BaGa₂Sn₃ (P6/mmm, No. 191), 119Sn Mössbauer parameters | r²SCAN | Sn isomer shift δ (vs. CaSnO₃ or SnO₂): 2.58 mm/s | nuclear quadrupole splitting of Sn: -0.61 mm/s | electric field gradient V_zz at Sn: 7.14 ×10²¹ V/m² | Sn-site field-gradient asymmetry parameter: 0.46
LiO2 (Immm) | r²SCAN | CIELAB lightness L*: 59 | CIELAB a*: -1 | CIELAB yellow-blue coordinate b*: -2 | chroma in the CIE L*a*b* colour space: 2
OF₂ (I4₁/amd, No. 141) | r2SCAN+D3(BJ) | lowest optical-branch frequency at the BZ center (negative for an imaginary mode): 11.16 1/cm
delafossite YCuO₂ (R-3m, No. 166), F_{O}, in the growth limit that most favours this defect | r2SCAN with HSE06 band edges (remark: further charges may be stable) | formation energy with the Fermi level at midgap: 2.29 eV
Ca₂Co₃As₄ (P-4m2, No. 115) | r²SCAN (remark: metallic, and in good metals electrons carry most of the heat) | ratio of bulk modulus to shear modulus: 1.62 | compressional wave velocity: 5.28 km/s | v_t: 3.07 km/s | Debye velocity: 3.41 km/s | T_D: 391 K | theoretical minimum κ_L: 0.94 W/m·K
Ca₃Ta₂O₈ (I4₁/a, No. 88) | r²SCAN | square root of the c-axis mean-square displacement (MSD) of Ca at 298 K: 0.088 Å | rms vibrational amplitude of calcium in a direction perpendicular to c at 298 K: 0.081 Å | square root of the c-axis mean-square displacement (MSD) of Ta at 298 K: 0.059 Å | rms vibrational amplitude of tantalum in a direction perpendicular to c at 298 K: 0.061 Å | square root of the c-axis mean-square displacement (MSD) of O at 298 K: 0.086 Å | rms vibrational amplitude of oxygen in a direction perpendicular to c at 298 K: 0.086 Å
Cs₂SrHgF₆ (Fm-3m, No. 225) | r²SCAN | electric field gradient V_zz at Cs: 0.00 ×10²¹ V/m² | electric field gradient V_zz at Sr: 0.00 ×10²¹ V/m² | electric field gradient V_zz at Hg: 0.00 ×10²¹ V/m² | electric field gradient V_zz at F: 5.48 ×10²¹ V/m² | F-site field-gradient asymmetry parameter: 0.00
Sc₄SbS₄ (I4/m, No. 87) | PBEsol (remark: doubtful: the average over energy may be far from the value at the Fermi level itself, and can even change the other way) | electronic DOS in a window of about ±0.2 eV centered on the Fermi energy: 0.289 states/eV per atom
YNi₂Al₃ (P6/mmm, No. 191) | r²SCAN | spectral reflectance R(λ) at 450 nm: 41 % | spectral reflectance R(λ) at 550 nm: 51 % | spectral reflectance R(λ) at 633 nm: 47 % | spectral reflectance R(λ) at 650 nm: 47 %
V₂In (I4/mmm, No. 139) | LDA | lowest optical-branch frequency at the BZ center (negative for an imaginary mode): 165.5 1/cm
Y2FeAu (P4/mmm) | r2SCAN + spin-orbit coupling | magnetocrystalline anisotropy constant: -0.97 MJ/m³ | magnetic anisotropy energy (MAE): -0.54 meV per magnetic atom
Mn3B4 (Immm), (011) surface, ending in Mn over Mn and B | r²SCAN | workfunction: 3.83 eV
RhIn₂ (Fm-3m, No. 225), (311) surface plane, 11.4 Å thick film | mBEEF | workfunction: 4.17 eV
Ca₂PtZn₇ (P-4m2, No. 115) | r²SCAN | number of electrons in occupied 5d states per Pt atom: 9.4 | centre of gravity of the occupied Pt 5d states with respect to the Fermi energy: -3.20 eV | number of electrons in occupied 3d states per Zn atom: 10 | centre of gravity of the occupied Zn 3d states with respect to the Fermi energy: -7.49 eV
BaAu₂ZnAl (I-4m2, No. 119) | r²SCAN | volume per atom: 23.1 A^3/atom
Sr₂BiIrO₆ (R-3, No. 148) | r²SCAN | electric field gradient V_zz at O: 9.28 ×10²¹ V/m² | O-site field-gradient asymmetry parameter: 0.26 | size of the O NMR quadrupolar coupling C_Q: 5.74 MHz | highest O NQR frequency: 1.70 MHz
CdZnSn₂Sb₄ (I-4, No. 82) | r2SCAN+rVV10 | volume per atom: 32.7 A^3/atom
fcc Nd | r²SCAN | bare conduction-electron plasma energy E_p: 4.99 eV | position of the lowest plasmon resonance: 6.72 eV | Q_LSP (−ε′/ε″) at 633 nm: 0.54 | fraction of incident sunlight absorbed by an opaque specimen: 34 % | visible light transmittance of a 10 nm film: 25 % | ⟨ε_2^inter⟩ (800–2500 nm): 41
Mg₄VO₅ (I4/m, No. 87) | r²SCAN | density ρ: 4.01 g/cm3 | E_compound − E_competing phases: 24 meV per atom | cohesive energy: 5.38 eV/atom
SmRuGe (P4/nmm, No. 129) | r²SCAN | electric field gradient V_zz at Ru: 4.23 ×10²¹ V/m² | Ru-site field-gradient asymmetry parameter: 0.00 | size of the Ru NMR quadrupolar coupling C_Q: 47.0 MHz | highest Ru NQR frequency: 14.1 MHz | electric field gradient V_zz at Ge: -1.21 ×10²¹ V/m² | Ge-site field-gradient asymmetry parameter: 0.00
HfTe₂ (P6₃mc, No. 186) | r²SCAN | calculated band gap: 0.00 eV
monoclinic ZrO2 (P21/c), Sc on Zr's site next to interstitial F | PBE0 (remark: Sc_Zr–F_i(0) can rearrange into a lower defect; the host may rearrange around Sc_Zr–F_i(0); Sc_Zr–F_i can rearrange into a lower defect; the host may rearrange around F_i(0); F_i can rearrange into a lower defect) | pair binding energy (Sc_{Zr}× + Fᵢ× -> (Sc_{Zr}–Fᵢ)×, positive means attraction): 0.97 eV
delta′-SrSiO₃ | r²SCAN | bulk modulus B_0: 86 GPa; vs experiment: SrSiO3 (Pm-3m): bulk modulus 211 GPa (diamond-anvil cell P-V data)
ScAuAg (I4mm, No. 107), +2% axial strain along [110] at fixed cross-section | r²SCAN | lowest optical-branch frequency at the BZ center (negative for an imaginary mode): 95.89 1/cm
ordered Cd₀.₇₅Zn₀.₂₅Te (P-43m, No. 215), Nd_{Cd} | r2SCAN+rVV10 with HSE06 band edges (remark: 4f levels left out) | (+1/0) CTL above the VBM: 1.70 eV | (+1/0) CTL below the CBM: 0.01 eV
Ce₂PuN₂Se₂ (C2/m, No. 12) | HSE06 | calculated direct band gap: 1.49 eV
Y₃SnCN (P-3m1, No. 164) | r²SCAN | electric field gradient V_zz at Sn: -40.4 ×10²¹ V/m² | Sn-site field-gradient asymmetry parameter: 0.00 | electric field gradient V_zz at C: -0.08 ×10²¹ V/m² | C-site field-gradient asymmetry parameter: 0.00 | electric field gradient V_zz at N: 0.15 ×10²¹ V/m² | N-site field-gradient asymmetry parameter: 0.00
LaY₂Pd₄Ga₂ (C2/m, No. 12) | r²SCAN | hyperbolic bandwidth: 0.00 eV | ⟨ε_2^inter⟩ (800–2500 nm): 39
YInSe₂ (R-3m, No. 166), (0001) surface plane | r2SCAN+rVV10 | valence band maximum below the vacuum level: 4.47 eV
Rh₅CuAl₆ (Immm, No. 71) | r²SCAN | imaginary dielectric function ε_2 (interband only) at 3 eV: 7.7 | imaginary dielectric function ε_2 (interband only) at 5 eV: 5.6
Sr₃Cu₂Zn₄ (C2/m, No. 12) | r²SCAN | number of electrons in occupied 3d states per Cu atom: 9.9 | centre of gravity of the occupied Cu 3d states with respect to the Fermi energy: -2.99 eV | number of electrons in occupied 3d states per Zn atom: 10 | centre of gravity of the occupied Zn 3d states with respect to the Fermi energy: -7.39 eV
BaSr₂Mg (P4/mmm, No. 123) | LDA | electronic DOS in a window of about ±0.2 eV centered on the Fermi energy: 1.305 states/eV per atom | average Fermi velocity: 2.588 10⁵ m/s | unscreened plasma energy averaged over polarisation directions: 2.926 eV | basal-plane Drude plasma energy ħω_p: 3.063 eV | intraband plasma frequency ω_p (E ∥ c): 2.629 eV | orientation-averaged ρλ product: 25.54 10⁻¹⁶ Ω m²